Computed values

Compound; Space group; System; Functional; Remark; Result; observed
Cl12CuMn5; C2/m; -; r²SCAN+U+rVV10; -; "energy above hull 14 meV/atom; density 3.14 g/cm³"; -
Gd(NO3)3·6H2O; P-1; -; r²SCAN+rVV10; -; "electron mass (at 2° from a) 8.1 m_e; electron mass (at 21° from [1−10]) 45 m_e"; -
Co5Ga3; Cmmm; -; r²SCAN; -; "mean phonon frequency (Co) 199 cm-1; mean phonon frequency (Ga) 190 cm-1"; -
C2CrV; R-3m; -; r²SCAN + spin-orbit coupling; -; "orbital moments (spins along a, V) -0.002 μB; orbital moments (spins along a, Cr) -0.014 μB"; -
KLaP2S6; P21/c; at 300 K; r²SCAN; -; "frequency below which heat is carried in 100 nm grains (50%) 37 cm-1; frequency below which heat is carried in 100 nm grains (90%) 74 cm-1"; -
AuCuIn2S4; Fmm2; tin replacing indium (Sn_In); r²SCAN with HSE06 band edges; -; "unpaired electrons (charge +1) 0.00; unpaired electrons (charge 0) 1; unpaired electrons (charge -1) 0.00"; -
O4RuSb; P21/c; -; r²SCAN; -; "rms displacement along one axis at 298 K (Ru) 0.048 Å; rms displacement along one axis at 298 K (Sb) 0.049 Å; rms displacement along one axis at 298 K (O) 0.072 Å"; -
tungstia (WO3); P-421m; -; r²SCAN; -; "electrons per atom (filled shells, W 5d) 3.0; band centre from the valence band top (filled shells, W 5d) -4.56 eV; electrons per atom (filled shells, O 2p) 4.8; band centre from the valence band top (filled shells, O 2p) -2.90 eV"; -
Al4LuNb2; I4/mmm; -; GGA-PBEsol; -; formation energy -0.40 eV/atom; -
P4Sr3; Fdd2; silicon replacing phosphorus (Si_P), 16b site (0.08, 0.5, 1.0), under growth conditions most favorable to the defect; r²SCAN+rVV10 with HSE06 band edges; -; "formation energy with Fermi level at valence band top (charge +1) 1.23 eV; formation energy with Fermi level at valence band top (charge 0) 1.63 eV; formation energy with Fermi level at valence band top (charge -1) 2.49 eV"; -
Cr3IrN; Pm-3m; (100) surface, ending in Cr2N over CrIr; r²SCAN; -; work function 4.18 eV; -
Ca4O5Zn; I4; -; r²SCAN shifted to the HSE06 gap; -; "onset of direct absorption at 1 per μm 4.93 eV; computed onset above band gap 0.05 eV; onset of direct absorption at 10 per μm 5.58 eV; direct absorption at 589 nm 0.00 per μm; efficiency of an ideal solar cell 0.5 μm thick by direct absorption 0.0 %"; -
rutile GeO2; P42/mnm; interstitial Ge, in the growth that favours it most; r²SCAN with HSE06 band edges; further charges may be stable; formation energy with Fermi level at valence band top (charge 0) 7.79 eV; -
MgPd2; Pnma; -; linear response in r²SCAN; -; electron-phonon coupling λ 0.09; -
Au4Sc; I4/m; -; r²SCAN; -; formation energy -0.58 eV/atom; formation enthalpy -286.5 kJ/mol (high-temperature direct synthesis calorimetry)
SrY5; Cm; -; r²SCAN; -; "electrons per atom (filled shells, Y 4d) 2.1; band centre from the Fermi level (filled shells, Y 4d) -0.89 eV"; -
Ga2O8Si2Sr; P21/c; hydrogen in an interstitial position (H_i), optimal growth conditions for forming the defect; r²SCAN with HSE06 band edges; -; "formation energy with Fermi level at valence band top (charge +1) -2.19 eV; formation energy with Fermi level at valence band top (charge -1) 6.57 eV"; -
Ca2LiS3SeY; Pnma; -; r²SCAN; -; net magnetic moment 0.00 μB/atom; -
AcNiZn2; Cmcm; -; r²SCAN; -; states at Fermi level with spin-orbit coupling 0.46 per eV per atom; -
PuRb4Se8Y3; R-3m; -; r²SCAN+rVV10; -; net magnetic moment 0.31 μB/atom; -
beryllium telluride (100)/aluminum arsenide (100) heterojunction, fit 2; -; -; HSE06; -; valence offset (film less substrate) 0.72 eV; -
Y2Co7B3; P6/mmm; -; r²SCAN; -; "energy above hull 44 meV/atom; cohesive energy 5.30 eV/atom; density 7.48 g/cm³"; -
Br2Cs2F4Pt; I4/mmm; -; r²SCAN+rVV10; -; "hole mass (in the ab plane) 3.0 m_e; hole mass (along c) 1.4 m_e"; -
Bi2CaO4(110); Fdd2; thickness t = 8.2 Å; GGA-PBEsol; -; surface energy 0.34 J/m2; -